CdHgS2 (space group P3m1) by DFT (PBEsol) => lowest zone-center optical phonon frequency (negative if imaginary) 32.74 cm⁻¹, average linear CTE at 300 K 3.173 10⁻⁶/K, linear thermal expansion coefficient perpendicular to the c axis at 300 K 2.474 10⁻⁶/K, linear expansion coefficient α_∥c at 300 K 4.572 10⁻⁶/K, thermodynamic Grüneisen parameter γ_th at 300 K 0.375, constant-pressure heat capacity at 300 K 93.36 J/(mol K)
calcite-type ScBO3 (space group R-3c) by PBEsol, quasi-harmonic to first order, at constant pressure => isobaric heat capacity C_p at 300 K (PBEsol) 80.5 J/(mol K)
tetragonal SmCo2B2 (space group #139) by PBEsol, harmonic => phonon entropy at 298 K calculated with the PBEsol functional 102.0 J/(mol K), PBEsol-calculated frequency of the lowest-lying cell-doubling phonon (negative for an unstable mode) 91 cm⁻¹, PBEsol wavenumber of the highest mode at q = 0 with no LO-TO correction 613 cm⁻¹, average phonon wavenumber in GGA-PBEsol 343 cm⁻¹, ZPE (PBEsol) 63.9 meV/atom, edge ratio ν_high/ν_low of the lowest-frequency vibrational band gap calculated with PBEsol (1 if no gap opens) 1.34
orthorhombic Cs3Pb2F7 (space group #36) by a learned potential, harmonic, at constant volume, on a structure that the potential relaxed and DFT didn't => harmonic heat capacity at 298 K by a learned potential 284 J/(mol K)
trigonal CaMg2Sb2 (space group #164) by PET-OMAD-S (machine-learned potential) => standard entropy at 298.15 K 181.25 J/(mol K)
monoclinic RbKZrO3 (space group #12) by a learned potential, harmonic, on a structure that the potential relaxed and DFT didn't => edge ratio ν_high/ν_low of the lowest-lying vibrational band gap predicted by an ML potential (1 for a gapless spectrum) 1, ZPE (MLIP) 51.2 meV/atom, S_vib (298 K, MLIP) 150.0 J/(mol K)
tetragonal Cu2GaAlS4 (space group #82) by PBEsol, harmonic => edge ratio ν_high/ν_low of the lowest-frequency vibrational band gap calculated with PBEsol (1 if no gap opens) 1.14, ZPE (PBEsol) 43.7 meV/atom, phonon entropy at 298 K calculated with the PBEsol functional 223.2 J/(mol K)
hexagonal NaCuTe (space group #187), element: Na by r²SCAN+rVV10, harmonic => band-edge frequency ratio f_upper/f_lower of the first phononic bandgap calculated with r2SCAN (1 if no gap exists) 1, zero-point energy (r2SCAN) 21.7 meV/atom, r2SCAN vibrational entropy at 298 K 128.7 J/(mol K), r2SCAN Na-projected mean phonon frequency ⟨ω⟩ 119 cm⁻¹, r²SCAN average force constant of sodium 20 N/m, one-dimensional root-mean-square displacement of sodium at 0 K from r2SCAN 0.0808 Å
delafossite CuGaO2 (space group #166), P = 10 GPa by PET-OMAD-S (machine-learned potential) => lowest zone-center optical phonon frequency (negative if imaginary) 115.0 cm⁻¹, average linear CTE at 300 K 5.082 10⁻⁶/K, linear thermal expansion coefficient perpendicular to the c axis at 300 K 8.036 10⁻⁶/K, linear expansion coefficient α_∥c at 300 K -0.827 10⁻⁶/K, thermodynamic Grüneisen parameter γ_th at 300 K 0.977, constant-pressure heat capacity at 300 K 75.76 J/(mol K)
B2AlAs3 (space group I-4m2) by PET-OMAD-S (machine-learned potential) => lowest zone-center optical phonon frequency (negative if imaginary) 103.5 cm⁻¹, average linear CTE at 300 K 4.579 10⁻⁶/K, linear thermal expansion coefficient perpendicular to the c axis at 300 K -1.679 10⁻⁶/K, linear expansion coefficient α_∥c at 300 K 17.09 10⁻⁶/K, thermodynamic Grüneisen parameter γ_th at 300 K 0.724, constant-pressure heat capacity at 300 K 117.24 J/(mol K)
HfFe4P2 (space group P42/mnm) by PBEsol, harmonic => edge ratio ν_high/ν_low of the lowest-frequency vibrational band gap calculated with PBEsol (1 if no gap opens) 1.12, ZPE (PBEsol) 49.1 meV/atom, phonon entropy at 298 K calculated with the PBEsol functional 163.8 J/(mol K)
matlockite-type SrFCl by DFT (PBEsol) => standard entropy at 298.15 K 95.79 J/(mol K)
tetragonal RbSrBi (space group #129) by PBEsol, quasi-harmonic to first order, at constant pressure, with the electrons' part, if any => isobaric heat capacity C_p at 300 K (PBEsol) 75.9 J/(mol K)
tetragonal Ga2AsN (space group #115) by PET-OMAD-S (machine-learned potential) => average linear CTE at 300 K 9.026 10⁻⁶/K, thermodynamic Grüneisen parameter γ_th at 300 K 1.293, constant-pressure heat capacity at 300 K 86.80 J/(mol K), standard entropy at 298.15 K 102.48 J/(mol K)
tetragonal HfVH3 (space group #129), element: H by PBEsol, harmonic => edge ratio ν_high/ν_low of the lowest-frequency vibrational band gap calculated with PBEsol (1 if no gap opens) 3.62, ZPE (PBEsol) 152.7 meV/atom, phonon entropy at 298 K calculated with the PBEsol functional 67.5 J/(mol K), phonon band centre of the H sublattice (DFT-PBEsol) 1249 cm⁻¹, H-sublattice mean force constant with the PBEsol functional 93 N/m, single-axis r.m.s. vibration amplitude of hydrogen at 0 K calculated with the PBEsol functional 0.1183 Å
orthorhombic InS (space group #58) by r²SCAN, quasi-harmonic to first order, at constant pressure => C_p(300 K) from r2SCAN 46.4 J/(mol K); vs measured: heat capacity = 48.1 J/(mol K) (298 K)
orthorhombic Nd3Cu4Sn4 (space group #71) by r²SCAN, harmonic, at constant volume => constant-volume heat capacity at 298 K (r2SCAN, harmonic approximation) 266 J/(mol K)
trigonal ThOsBr (space group #164) by PBEsol, harmonic => edge ratio ν_high/ν_low of the lowest-frequency vibrational band gap calculated with PBEsol (1 if no gap opens) 1, ZPE (PBEsol) 16.7 meV/atom, phonon entropy at 298 K calculated with the PBEsol functional 145.8 J/(mol K)
monoclinic Na2NiCl6 (space group #14), element: Na by a learned potential, harmonic, at constant volume, on a structure that the potential relaxed and DFT didn't => harmonic heat capacity at 298 K by a learned potential 207.9 J/(mol K)
trigonal BaAlGeH (space group #156) by r²SCAN, harmonic => band-edge frequency ratio f_upper/f_lower of the first phononic bandgap calculated with r2SCAN (1 if no gap exists) 1.26, max. phonon freq. (r2SCAN) 1389 cm⁻¹, r2SCAN-calculated frequency ω of the softest q = 0 optical phonon (imaginary values given as negative) 108 cm⁻¹, constant-volume heat capacity at 298 K (r2SCAN, harmonic approximation) 75.2 J/(mol K), r2SCAN Ba-projected mean phonon frequency ⟨ω⟩ 90 cm⁻¹, one-dimensional root-mean-square displacement of barium at 298 K from r2SCAN 0.094 Å
LaC8 (space group P6/mmm) by PBEsol, quasi-harmonic to first order, at constant pressure => isobaric heat capacity C_p at 300 K (PBEsol) 103.5 J/(mol K)
hexagonal Be (space group #194) by PET-OMAD-S (machine-learned potential) => average linear CTE at 300 K 12.77 10⁻⁶/K, thermodynamic Grüneisen parameter γ_th at 300 K 1.375, constant-pressure heat capacity at 300 K 15.92 J/(mol K), standard entropy at 298.15 K 8.970 J/(mol K); vs measured: linear thermal expansion coefficient = 11.5 10⁻⁶/K (α), Grüneisen parameter = 1.16, heat capacity = 16.44 J/(mol K) (α, 298 K), standard entropy = 9.5 J/(mol K) (hcp, 298 K)
hcp Hf by DFT (PBEsol) => lowest zone-center optical phonon frequency (negative if imaginary) 79.79 cm⁻¹, average linear CTE at 300 K 6.389 10⁻⁶/K, thermodynamic Grüneisen parameter γ_th at 300 K 1.145, constant-pressure heat capacity at 300 K 25.18 J/(mol K), standard entropy at 298.15 K 44.94 J/(mol K); vs measured: linear thermal expansion coefficient = 6.1 10⁻⁶/K (273 to 373 K), Grüneisen parameter = 0.98, heat capacity = 25.7 J/(mol K) (hcp, 298 K, commercially pure, 0.2-3% Zr), standard entropy = 43.6 J/(mol K) (298.15 K, evaluated compilation)
antifluorite Na2O by PET-OMAD-S (machine-learned potential) => average linear CTE at 300 K 26.16 10⁻⁶/K, thermodynamic Grüneisen parameter γ_th at 300 K 1.421, constant-pressure heat capacity at 300 K 69.42 J/(mol K), standard entropy at 298.15 K 76.56 J/(mol K); vs measured: heat capacity = 69.12 J/(mol K) (298 K), standard entropy = 75.1 J/(mol K) (298 K)